PBEsol, quasi-harmonic to first order, at constant pressure, with the electrons' part, if any predicts that RbLiCd3S4 (space group R3m) has a heat capacity at constant pressure at 300 K by PBEsol of 210.6 J/(mol K). In experiments on ZrO2 (P21/c), the linear thermal expansion coefficient is 7.07 10⁻⁶/K (295 K, compiled room-temperature measurements), the heat capacity is 55.5 J/(mol K) (298 K, unstabilized) and the standard entropy is 12.12 cal/(mol K) (baddeleyite, 298.15 K). PET-OMAD-S (machine-learned potential) predicts that monoclinic ZrO2 has a minimum optical phonon frequency ω_min at the Γ point (imaginary modes negative) of 96.46 cm⁻¹, a mean linear expansion coefficient α at 300 K of 5.253 ×10⁻⁶ K⁻¹, a heat-capacity-weighted average of the mode Grüneisen parameters at 300 K of 0.766, a heat capacity at 300 K under constant pressure of 57.27 J/(mol K) and an absolute entropy at 298.15 K of 51.30 J/(mol K). PBEsol, quasi-harmonic to first order, at constant pressure gives CuSi2P3 (space group Imm2) a heat capacity at constant pressure at 300 K by PBEsol of 124.8 J/(mol K). a learned potential, harmonic, at constant volume, on a structure that the potential relaxed and DFT didn't predicts that Zr8Ti2Sb7 (space group P-31m) has a harmonic heat capacity at 298 K by a learned potential of 401 J/(mol K). Experiment gives Be (P63/mmc) a linear thermal expansion coefficient of 11.6 10⁻⁶/K (α, hexagonal), a linear thermal expansion coefficient of 12.3 10⁻⁶/K (hcp, in the basal plane, 293 K), a linear thermal expansion coefficient of 11 10⁻⁶/K (A3, single crystal, along c), a Grüneisen parameter of 1.16 and a heat capacity of 15.84 J/(mol K) (293 K). DFT (PBEsol) predicts that Be (space group P6_3/mmc) has a minimum optical phonon frequency ω_min at the Γ point (imaginary modes negative) of 467.9 cm⁻¹, a mean linear expansion coefficient α at 300 K of 10.01 ×10⁻⁶ K⁻¹, a basal-plane linear expansion coefficient α⊥ at 300 K of 11.01 ×10⁻⁶ K⁻¹, a linear expansion coefficient α∥c at 300 K of 8.002 ×10⁻⁶ K⁻¹, a heat-capacity-weighted average of the mode Grüneisen parameters at 300 K of 1.135 and a heat capacity at 300 K under constant pressure of 15.68 J/(mol K). DFT (PBEsol) gives Ga3P2As (space group P3m1) a minimum optical phonon frequency ω_min at the Γ point (imaginary modes negative) of 60.13 cm⁻¹, a mean linear expansion coefficient α at 300 K of 5.236 ×10⁻⁶ K⁻¹, a basal-plane linear expansion coefficient α⊥ at 300 K of 5.117 ×10⁻⁶ K⁻¹, a linear expansion coefficient α∥c at 300 K of 5.475 ×10⁻⁶ K⁻¹, a heat-capacity-weighted average of the mode Grüneisen parameters at 300 K of 0.701 and a heat capacity at 300 K under constant pressure of 134.46 J/(mol K). r²SCAN, harmonic gives LiMgH3 (space group R3c) an upper-to-lower edge frequency ratio of the lowest phonon band gap (r2SCAN, 1 if no gap) of 1.17, a r2SCAN-calculated energy of zero-point motion of 129.3 meV atom⁻¹ and a S_vib(298 K, r2SCAN) of 50.5 J/(mol K). r²SCAN, harmonic predicts that CsCl-type YTl has an upper-to-lower edge frequency ratio of the lowest phonon band gap (r2SCAN, 1 if no gap) of 1, a r2SCAN-calculated energy of zero-point motion of 16.1 meV atom⁻¹ and a S_vib(298 K, r2SCAN) of 100.0 J/(mol K). DFT (PBEsol) predicts that Rb6Te2Se (space group Immm) has a mean electronic dielectric constant ε∞ of 3.495, a mean linear expansion coefficient α at 300 K of 28.42 ×10⁻⁶ K⁻¹, a heat-capacity-weighted average of the mode Grüneisen parameters at 300 K of 1.331, a heat capacity at 300 K under constant pressure of 229.86 J/(mol K), an absolute entropy at 298.15 K of 490.32 J/(mol K) and a long-wavelength index of refraction (isotropic average) of 1.869. PBEsol, quasi-harmonic to first order, at constant pressure, with the electrons' part, if any gives CaCu4P2 (space group P4_2/mnm) a heat capacity at constant pressure at 300 K by PBEsol of 166.6 J/(mol K). Experiment gives CsCl (Pm-3m) an electronic permittivity of 2.6 (square of refractive index), a linear thermal expansion coefficient of 53 10⁻⁶/K, a Grüneisen parameter of 1.98 (CsCl structure, low-temperature limit (T to 0 K)), a heat capacity of 52.48 J/(mol K) (300 K), a standard entropy of 101.17 J/(mol K) (298 K) and a refractive index of 1.639 (powder, at 589 nm, grain immersion in white light). DFT (PBEsol) gives α-CsCl (space group Pm-3m) a mean electronic dielectric constant ε∞ of 2.974, a mean linear expansion coefficient α at 300 K of 49.39 ×10⁻⁶ K⁻¹, a heat-capacity-weighted average of the mode Grüneisen parameters at 300 K of 2.289, a heat capacity at 300 K under constant pressure of 54.16 J/(mol K), an absolute entropy at 298.15 K of 101.98 J/(mol K) and a long-wavelength index of refraction (isotropic average) of 1.724. self-consistent phonons (a learned potential corrected by r²SCAN, on DFT's structure as the potential relaxed it when warm) predicts that CsGaSiO4 (space group P6_3) has a dynamical stabilization temperature (SCPH, r2SCAN-corrected potential) of 0.0 K, a lowest cell-doubling ω_static (SCPH, 300 K, r2SCAN-corrected MLP) of 34 cm⁻¹, a static frequency of the lowest-lying zone-centre optic mode at 300 K by SCPH with an interatomic potential corrected to the r2SCAN level of 60 cm⁻¹, a static ω_min in the supercell (SCPH, r2SCAN-corrected ML potential, T = 300 K) of 34 cm⁻¹, a lattice vibrational entropy at T = 300 K (SCPH, ML force field corrected to r2SCAN) of 155.4 J/(mol K) and a vibrational contribution to the free energy at 300 K by SCPH with an interatomic potential corrected to the r2SCAN level of 39.7 meV atom⁻¹.